| compound | space group | system | method | remark | result | experimental value |
|---|---|---|---|---|---|---|
| LiNiO2 | C2/m | - | r2SCAN+U | without LO-TO splitting | highest Γ-point phonon frequency 612 cm^-1 | LiNiO2 (R-3m): highest zone-centre phonon = 545 cm⁻¹ (powder, Raman scattering) |
| γ-MgH2 | Pbcn | started as Pbcn | GGA-PBEsol | doubtful | directionally averaged linear coefficient of thermal expansion (CTE) at room temperature 5.809 10⁻⁶/K; Grüneisen parameter at room temperature 0.424 | - |
| tetragonal CrNi2Pt9 | P4/mmm | - | r²SCAN | - | average Cr Bader charge 1.20 e; average Ni Bader charge 0.54 e; average Pt Bader charge -0.25 e | - |
| tetragonal IrMg5Pd4 | P4/mmm | - | r²SCAN | - | shear elastic modulus 43.1 GPa; Young modulus 115 GPa; Poisson's coefficient ν 0.33; ρ 7.94 g/cm^3; bulk modulus −V(∂P/∂V) 114 GPa; universal elastic anisotropy index 2.9 | - |
| monoclinic InPSe5Ti | C2/m | - | r2SCAN+rVV10 | - | electron effective mass m* 1.40 m_0 | - |
| triclinic Bi2O21S6 | P-1 | - | r2SCAN+rVV10 | - | valence-band separation Ev1 − Ev2 0.00 eV | - |
| tetragonal La2MgPd3Zn4 | P-4m2 | - | r²SCAN | - | absorptive part of the interband relative permittivity at 0.5 eV 93; absorptive part of the interband relative permittivity at 0.75 eV 65; absorptive part of the interband relative permittivity at 1 eV 46; absorptive part of the interband relative permittivity at 1.25 eV 28; absorptive part of the interband relative permittivity at 1.5 eV 18; absorptive part of the interband relative permittivity at 2 eV 12 | - |
| tetragonal MgNiZn2 | I4/mmm | - | r²SCAN | - | calculated bandgap 0.0 eV | - |
| trigonal Cd2Na14O9 | P-3 | - | r²SCAN | - | atomic volume 15 Å^3/atom | - |
| monoclinic GaO4Ru(11-1) slab | P2_1/c | outermost layer O, subsurface GaRuO2 | r²SCAN | - | displacement of surface oxygen atoms away from the middle of the slab 0.00 Å | - |
| cubic Sm2TeTl | Fm-3m | - | HSE | - | atomic volume 29 Å^3/atom | - |
| trigonal AlCdCl6In | P312 | - | r2SCAN+rVV10 | - | E_f -1.5 eV/atom | - |
| beta-gallium(III) oxide | - | substitutional Sn impurity at the Ga site paired with a substitutional N impurity at the O site | PBE0 | - | binding energy of the complex for N_O^1+ + Sn_Ga^1+ -> (N_O–Sn_Ga)^2+ (positive means attraction) -0.48 eV; binding energy of the complex for N_O^0 + Sn_Ga^1+ -> (N_O–Sn_Ga)^1+ (positive means attraction) -0.02 eV; binding energy of the complex for N_O^1- + Sn_Ga^1+ -> (N_O–Sn_Ga)^0 (positive means attraction) 0.74 eV | - |
| orthorhombic GeSi4Sn | Imm2 | - | HSE | - | calculated minimum direct energy gap 0.892 eV | - |
| tetragonal RuTa3W2 | P4/mmm | - | r²SCAN | - | mean imaginary dielectric constant ε₂ due to interband transitions at wavelengths of 800 to 2500 nm 43 | - |
| triclinic C11H12N2O4S | P-1 | - | r2SCAN+rVV10 | - | E_f -0.3 eV/atom | - |
| orthorhombic strontium stannate | Pnma | conduction-band electrons | HSE06 + spin-orbit coupling | - | Seebeck coefficient α for a doping density of 1e+18/cm³ at room temperature -354 uV/K; Seebeck coefficient α for a doping density of 1e+19/cm³ at room temperature -169 uV/K; Seebeck coefficient α for a doping density of 1e+20/cm³ at room temperature -48 uV/K | - |
| Pb2Bi2Se5 | P-3m1 | electrons | r2SCAN + spin-orbit coupling | The undoped crystal's own electrons and holes change the coefficient by 10 μV/K or more up to 10¹⁹ per cm³ at 600 K and up to 10¹⁹ at 900 K, and the second set's often at heavier doping and lower temperature too. Those values, of which some even have their sign reversed, hang on the gap, and on giving electrons and holes the same relaxation time. r2SCAN usually makes a gap too narrow. HSE06 gives these bands a gap of 0.30 eV | peak τ-scaled power factor σS²/τ at 600 K under the constraint abs(S) ≥ 100 μV K⁻¹ 3.9 ×10¹⁰ W/(m K² s) | - |
| orthorhombic Si3Sr4Zn | Pmm2 | - | r²SCAN | - | mean imaginary dielectric constant ε₂ due to interband transitions at wavelengths of 800 to 2500 nm 14 | - |
| P6_3/mcm Ti5Si3 (0001) on a R-3m Bi2Te3 (0001) substrate | - | - | r2SCAN+rVV10 | - | minimum interfacial distance 2.61 Å | - |
| tetragonal BSc5Te4 | I4/m | - | r²SCAN | - | Sc 3d contribution to N(EF) in states per eV per Sc atom 0.61; B 2p contribution to N(EF) in states per eV per B atom 0.043; Te 5s contribution to N(EF) in states per eV per Te atom 0.002; Te 5p contribution to N(EF) in states per eV per Te atom 0.030 | - |
| CdI2-type magnesium dichloride | - | - | r2SCAN+rVV10 | - | atomic volume 22 Å^3/atom | volume = 22.68 Å³/atom (diffraction) |
| orthorhombic Ag7YZn5 | Imm2 | - | r²SCAN | - | absorptive part of the interband relative permittivity at 3 eV 6.0; absorptive part of the interband relative permittivity at 5 eV 5.2 | - |
| trigonal CdCsF6Sc | P312 | - | r²SCAN | - | electron effective mass m* 0.69 m_0 | - |